Within PET-MAD-S 1.6 (machine-learned potential), rutile-type PdF₂ (started as rutile) is found to have a volume of 13 Å³/atom. As measured, PdF2 (P42/mnm) has a volume of 13.87 Å³/atom (diffraction).
a-AsSeS (atomic ratio As:Se:S = 18:43:39) was studied in r2SCAN+rVV10 (remark: a learned potential made the glass), where its density equals 3.47 g/cm³.
ULi₂NaS₄ [I-4m2] was studied in r2SCAN shifted to the HSE06 gap, where its calculated onset above band gap equals 0.27 eV, its onset of direct absorption at 10 per μm equals 2.89 eV, its direct absorption at 589 nm equals 0.00 per μm and its efficiency of an ideal solar cell 0.5 μm thick by direct absorption equals 11.4 %.
a GaZr₃N(110) slab [Cmcm] (9.7 Å film) was studied in r2SCAN, where its surface energy equals 2.2 J/m2.
Within r2SCAN+rVV10 shifted to the HSE06 gap, TcKBr₆Cl [P1] is found to have a calculated onset above band gap of 0.03 eV, an onset of direct absorption at 10 per μm of 2.55 eV, a direct absorption at 589 nm of 0.00 per μm and an efficiency of an ideal solar cell 0.5 μm thick by direct absorption of 15.4 %.
Within r2SCAN+rVV10, C₁₄H₁₄Br₂N₄Pb [P2/c] is found to have a density of 2.20 g/cm³.
TiFeCoIn [F-43m] was studied in r2SCAN (remark: without LO-TO splitting), where its highest zone-center phonon frequency equals 258 cm-1.
In₂Co₂₁B₆ [Fm-3m] was studied in r2SCAN, where its log moment slope with log volume equals 1.50 and its hydrostatic bulk modulus equals 207 GPa.
Within r2SCAN+rVV10 shifted to the HSE06 gap, AuCrTe2 [R-3m] is found to have a calculated onset above band gap of 1.20 eV, an onset of direct absorption at 10 per μm of 1.74 eV, a direct absorption at 589 nm of 13 per μm and an efficiency of an ideal solar cell 0.5 μm thick by direct absorption of 3.9 %.
Within r2SCAN, MnTlIO₆ [P312] is found to have a mean Bader charge (Tl) of 0.90 e, a mean Bader charge (Mn) of 1.98 e, a mean Bader charge (I) of 3.56 e and a mean Bader charge (O) of -1.07 e.
Within r2SCAN, Al₁₂Zn₃Ge [P4/mmm] is found to have a reflectance (450 nm) of 89 %, a reflectance (550 nm) of 88 %, a reflectance (633 nm) of 86 % and a reflectance (650 nm) of 85 %.
Within r2SCAN+rVV10, B1 MgS is found to have a bulk modulus of 82 GPa. Measurements on MgS (Fm-3m) find a bulk modulus of 78.9 GPa (powder, high-pressure equation of state).
Within r2SCAN+rVV10, C₁₆H₁₈Cu₃N₂O₁₈P₄ [P-1] is found to have a mean Bader basin volume (N) of 13.3 Å³, a mean Bader basin volume (H) of 4.3 Å³, a mean Bader basin volume (Cu) of 11.8 Å³, a mean Bader basin volume (C) of 9.2 Å³, a mean Bader basin volume (P) of 3.5 Å³ and a mean Bader basin volume (O) of 16.0 Å³.
Sn₃In₄O₁₂ [P1] was studied in r2SCAN, where its powder d equals 0.96 pm/V, its largest d with pump and harmonic polarised alike equals 2.20 pm/V and its Miller ratio equals 0.024 pm/V.
Within r2SCAN, Sn as a dilute alloying solute in In₄Pd₂Y₅ [Pbam] (remark: it replaces In) is found to have a heat of solution at saturation of 0.28 eV and a change of volume of 0.1 Å³ per solute atom.
SrBiOsO6 [P-31c] was studied in HSE06, where its calculated gap of one spin equals 2.00 eV.